First-principles data

When Zr8Pd intermetallic (#139) is calculated with HSE06, the calculated VBM–CBM gap is 0.00 eV.
We ran HSE06 on Pb2CdI6 (lead cadmium iodide) (#162) and found that its calculated VBM–CBM gap is 3.05 eV.
When BaCaAuSb (F-43m) is calculated with HSE06, the calculated VBM–CBM gap is 0.80 eV.
We ran HSE06 on LiAlO2 (P41212) and found that its calculated VBM–CBM gap is 6.55 eV.
When ordered Sr0.5Ca2.5P2 (#12) is calculated with HSE06, the calculated VBM–CBM gap is 1.24 eV.
In the lab, BiNbO4 (Pnna) shows a band gap of 3.08 eV (powder, diffuse reflectance). When α-bismuth niobate is calculated with r2SCAN, the calculated VBM–CBM gap is 3.47 eV.
When CoPtAgCu (Pmm2) (on the lattice of CoNiAgCu) is calculated with PBEsol, the calculated VBM–CBM gap is 0.00 eV.
We ran HSE06 on IrPdSi (iridium palladium silicide) (#129) and found that its calculated VBM–CBM gap is 0.00 eV.